C13: theory against experiment

### Mn3Sn (P63/mmc)
| source | value | notes |
|---|---|---|
| PBE | 49.1 GPa | calculated |
| PBEsol | 89.8 GPa | calculated |
| HSE06 | 42.4 GPa | calculated |
| lab | 18.1 GPa | hexagonal kagome, antiferromagnetic, single crystal, 300 K, resonant ultrasound spectroscopy |

### berlinite (AlPO4) (P3121)
| source | value | notes |
|---|---|---|
| r2SCAN | 13.3 GPa | calculated |
| lab | 9.6 GPa | berlinite, single crystal |
| lab | 13.5 GPa | berlinite, single crystal |
| lab | 13.1 GPa | berlinite, single crystal, approximately constant field |
| lab | 14.6 GPa | experiment quoted from Sidek et al. |

### hexagonal close-packed Re
| source | value | notes |
|---|---|---|
| HSE06 | 228 GPa | calculated |
| PBEsol | 241.5 GPa | calculated |
| PBE0 | 214 GPa | calculated |
| lab | 206 GPa | single crystal, 298 K, adiabatic |
| lab | 207.8 GPa | hexagonal, single crystal, 298 K |
| lab | 195.9 GPa | hexagonal, single crystal, 293 K, ultrasonic |
| lab | 205.57 GPa | hcp, single crystal, 298 K, adiabatic |

### apatite Ca5(PO4)3F
| source | value | notes |
|---|---|---|
| r2SCAN | 67 GPa | calculated |
| PBE0 | 66 GPa | calculated |
| PBE | 62.4 GPa | calculated |
| lab | 57.5 GPa | fluorapatite, single crystal, 298 K, natural crystal, ultrasonic pulse superposition |
| lab | 63.11 GPa | ultrasonic |
| lab | 56 GPa | apatite |
| lab | 63.1 GPa | by ultrasound, on a single crystal |

### wurtzite CdS
| source | value | notes |
|---|---|---|
| LDA | 50 GPa | calculated |
| r²SCANh | 45.7 GPa | calculated |
| r2SCAN | 44.65 GPa | calculated |
| lab | 47.5 GPa | hexagonal, single crystal, 298 K |
| lab | 47.9 GPa | hexagonal, single crystal, 293 K, ultrasonic |
| lab | 46.3 GPa | wurtzite |
| lab | 48 GPa | greenockite, single crystal |

### α-Hg (R-3m)
| source | value | notes |
|---|---|---|
| HSE06 | 21 GPa | calculated |
| HSE03 | 20.72 GPa | calculated |
| PBEsol | 38.84 GPa | calculated |
| lab | 30.3 GPa | rhombohedral, single crystal, 83 K, adiabatic |

### CaCu5-type LaNi5 (P6/mmm)
| source | value | notes |
|---|---|---|
| r2SCAN | 96.4 GPa | calculated |
| BLYP | 78.4 GPa | calculated |
| vdW-DF2 | 74.2 GPa | calculated |
| lab | 84.8 GPa | hexagonal |

### Li2B4O7 (I41cd)
| source | value | notes |
|---|---|---|
| PBEsol | 21.2 GPa | calculated |
| PBE | 24.7 GPa | calculated |
| LDA | 24.2 GPa | calculated |
| lab | 30 GPa | single crystal |
| lab | 29.7 GPa | single crystal, 298 K |
| lab | 32 GPa | single crystal, 298 K, plate resonance |

### α-GaPO4 (P3121)
| source | value | notes |
|---|---|---|
| r2SCAN | 25.2 GPa | calculated |
| lab | 24.87 GPa | alpha-quartz type, single crystal, 298 K |
| lab | 24.9 GPa | experiment quoted from Wallnöfer et al. |

### calcite CaCO3 (R-3c)
| source | value | notes |
|---|---|---|
| LDA | 70.5 GPa | calculated |
| PBE | 51.6 GPa | calculated |
| r2SCAN | 60.7 GPa | calculated |
| lab | 53.5 GPa | calcite |
| lab | 51.1 GPa | calcite |

### magnesite (MgCO3) (R-3c)
| source | value | notes |
|---|---|---|
| HSE06 | 57 GPa | calculated |
| LDA | 69.8 GPa | calculated |
| PBE | 51.9 GPa | calculated |
| lab | 58.8 GPa | ultrasonic |
| lab | 59.6 GPa | Brillouin spectroscopy |
| lab | 61 GPa | Brillouin scattering |

### hcp Tb
| source | value | notes |
|---|---|---|
| PBE | 23.8 GPa | calculated |
| LDA | 32.3 GPa | calculated |
| r2SCAN | 20.1 GPa | calculated |
| lab | 21.8 GPa | hexagonal, single crystal, 298 K |
| lab | 21.79 GPa | α, close-packed hexagonal, single crystal, 300 K |
| lab | 22.99 GPa | single crystal, 295 K, ultrasonic pulse superposition |

### Ti3Al (P63/mmc)
| source | value | notes |
|---|---|---|
| PET-OMAD-S (machine-learned potential) | 71.55 GPa | calculated |
| PBEsol | 68.98 GPa | calculated |
| r2SCAN | 63.8 GPa | calculated |
| lab | 62.6 GPa | single crystal, rectangular parallelepiped resonance |

### rutile-type FeF2
| source | value | notes |
|---|---|---|
| PBEsol | 75.2 GPa | calculated |
| PBE | 79.7 GPa | calculated |
| HSE06 | 85.7 GPa | calculated |
| lab | 88.81 GPa | 298 K |

### AlB2-type TiB2
| source | value | notes |
|---|---|---|
| HSE06 | 102.9 GPa | calculated |
| PBE | 102.5 GPa | calculated |
| r2SCAN | 102.5 GPa | calculated |
| lab | 99 GPa | hexagonal |
| lab | 95.25 GPa | single crystal, 300 K |

### pyrargyrite (Ag3SbS3)
| source | value | notes |
|---|---|---|
| r2SCAN | 26.3 GPa | calculated |
| lab | 28 GPa | pyrargyrite, single crystal |